First-principles data

Within DFT-HSE06, ZnSiP2 [Aem2] (on the lattice of ZnGeP2) is found to have a computed lowest direct band-gap energy E_dir of 1.039 eV. In the lab, unstrained ZnSiP2 (chalcopyrite, I-42d) shows a smallest direct gap of 2.98 eV (A transition, pseudodirect material).
Within r2SCAN+rVV10, C4H6MnN6O3 [#14] is found to have a cell volume per atom of 10.8 Å3/atom. Experimentally, it has a volume of 11.75 Å³/atom (123 K, diffraction).
Within DFT-HSE06, Sc2ZrCo3 [#123] is found to have a magnetization M of 0.22 μB per atom.
Hole carriers in lanthanum gallate (LaGaO3) [#74] was studied in HSE06 with spin–orbit coupling, where its absolute Seebeck coefficient S(T = 900 K) at doping level N = 1e+18 cm⁻³ equals 870 μV/K, its absolute Seebeck coefficient S(T = 900 K) at doping level N = 1e+19 cm⁻³ equals 671 μV/K, its absolute Seebeck coefficient S(T = 900 K) at doping level N = 1e+20 cm⁻³ equals 473 μV/K and its absolute Seebeck coefficient S(T = 900 K) at doping level N = 1e+21 cm⁻³ equals 276 μV/K.
The (001) surface of Ca5MgIn4 [P4/mmm] (ending in Ca over In, Ca, In, Ca and In) was studied in DFT-r2SCAN, where its work function equals 2.81 eV.
Mg3ZnS4 [#215] was studied in DFT-r2SCAN, where its magnetization M equals 0.00 μB per atom.
Within DFT-r2SCAN, CrIr4 [#87] is found to have a D(E_F) with spin-orbit interaction of 0.81 per eV per atom and an atomisation energy per atom including spin-orbit effects of 5.96 eV per atom.
Within r2SCAN+U, manganese niobate (MnNb2O6) [#60] is found to have a 3d orbital population per Mn atom (occupied states) of 5.1, a centroid of the occupied Mn 3d PDOS (E_VBM = 0) of -2.14 eV, a 4d orbital population per Nb atom (occupied states) of 2.5, a centroid of the occupied Nb 4d PDOS (E_VBM = 0) of -4.75 eV, a 2p orbital population per O atom (occupied states) of 4.9 and a centroid of the occupied O 2p PDOS (E_VBM = 0) of -3.57 eV.
Within DFT-r2SCAN, Nb3CrAl2C2 [#156] is found to have a calculated density of 6.207 g/cm^3, a mean nearest-neighbour distance of 2.278 angstrom, a unit-cell edge length a of 3.054 angstrom, a unit cell dimension c of 13.53 angstrom and a mean Nb-site bond distance (CN = 3) of 2.177 angstrom.
Within DFT-r2SCAN, MgHfPtZn [#216] is found to have a bulk elastic modulus of 134 GPa.
Within DFT-HSE06, CsLi4NbO5 [#2] is found to have a computed minimum direct band gap of 5.26 eV and a computed electronic band gap E_g with SOC included of 5.26 eV.
Within r2SCAN+rVV10, Ca2CdCl6 [#12] is found to have a shortest Cd–Cl distance of 2.63 angstrom and a shortest Ca–Cl distance of 2.72 angstrom.
Within MACE-MPA-0 (machine-learned potential), MgHg5S3Te3 [#156] is found to have a cell volume per atom of 31.7 Å3/atom.
YPd7 [#225] was studied in DFT-r2SCAN, where its Y-site V_zz equals 0.00 ×10²¹ V/m².
Within DFT-r2SCAN, HfPd8In2 [#12] is found to have a Hf 5d projected DOS at the Fermi level (states/eV per Hf atom) of 0.64, a Pd 4d projected DOS at the Fermi level (states/eV per Pd atom) of 0.27, an In 5s projected DOS at the Fermi level (states/eV per In atom) of 0.11 and an In 5p projected DOS at the Fermi level (states/eV per In atom) of 0.40.
CsMgRhF6 [#74] was studied in DFT-r2SCAN, where its mean Cs Bader volume equals 37.1 Å³, its mean Mg Bader volume equals 4.4 Å³, its mean Rh Bader volume equals 12.0 Å³ and its mean F Bader volume equals 14.3 Å³.
Within DFT-r2SCAN, Ca3CrN3 [P63/m] is found to have an ε_2^inter(0.5 eV) of 13, an ε_2^inter(0.75 eV) of 9.5, an ε_2^inter(1 eV) of 3.6, an ε_2^inter(1.25 eV) of 2.6, an ε_2^inter(1.5 eV) of 3.6 and an ε_2^inter(2 eV) of 4.6.
A (101)-oriented surface of Mg5In2Ga [#140] was studied in DFT-r2SCAN, where its surface energy equals 0.60 J m-2.
Within r2SCAN+rVV10, Sn2SeS3 [#2] (remark: without LO-TO splitting) is found to have a highest-frequency Γ mode without LO–TO splitting of 330 1/cm.
Sr2Rh4PdSn3 [#115] was studied in DFT-r2SCAN, where its real part of the dielectric function at 633 nm equals -2.5 and its imaginary permittivity ε″ at 633 nm equals 15.
Y3N2S [#194] was studied in DFT-r2SCAN, where its ε_2^inter(3 eV) equals 0.96 and its ε_2^inter(5 eV) equals 5.5.
Within DFT-HSE06, strontium disulfide (SrS2) [#140] (pressurized to 3 GPa) is found to have a computed E_gap of 2.35 eV. Experimentally, SrS2 (C2/c) has a band gap of 2.47 eV (nanostructure, diffuse reflectance).
Within r2SCAN+U with spin–orbit coupling, Ca2Ni3O8 [#12] (remark: The undoped crystal's own electrons and holes change the coefficient by 10 μV/K or more up to 10¹⁹ per cm³ at 900 K, and the second set's often at heavier doping and lower temperature too. Those values hang on the gap, and on giving electrons and holes the same relaxation time. HSE06 gives these bands a gap of 2.47 eV) is found to have a Seebeck coefficient S of the undoped material at 600 K of -253 μV/K and a Seebeck coefficient S of the undoped material at 900 K of -218 μV/K.
Cs4RhO5 [I4] was studied in DFT-HSE06, where its computed minimum direct band gap equals 2.08 eV.